Reported measurements

Measurements on UB4 (tetragonal, P4/mbm, 20 atoms per cell) yield a unit cell volume of 198 Å³.
Measurements on GaP (zincblende, F-43m, 8 atoms per cell, 300 K) yield a unit cell volume of 162 Å³.
Measurements on GdFeH8C6N6O4 (Cmcm, 104 atoms per cell, 173 K, diffraction) yield a unit cell volume of 1290 Å³.
Measurements on U (Im-3m, 2 atoms per cell, diffraction) yield a unit cell volume of 44 Å³.
By experiment, one obtains for YbTi2Al20 (Fd-3m, 184 atoms per cell, 298 K, diffraction) a unit cell volume of 3170 Å³.
By experiment, one obtains for CrB (MoB type (low-temperature modification), I41/amd, 16 atoms per cell) a unit cell volume of 136 Å³.
Measurements on Cu2OSeO3 (cubic P2_13, P213, Z = 8, 300 K, X-ray powder diffraction) yield a unit cell volume of 711 Å³.
By experiment, one obtains for Hg2BrN (P63/mmc, Z = 4, diffraction) a unit cell volume of 429 Å³.
Measurements on CdCNi3 (cubic anti-perovskite, Pm-3m, Z = 1) yield a unit cell volume of 57 Å³.
Measurements on H2C4O3 (P212121, Z = 4, 130 K, diffraction) yield a unit cell volume of 413 Å³.
By experiment, one obtains for LaCo8P5 (Pmmn, 28 atoms per cell, diffraction) a unit cell volume of 353 Å³.
Measurements on C9H14ClNO4 (P-1, Z = 2, 293 K, diffraction) yield a unit cell volume of 547 Å³.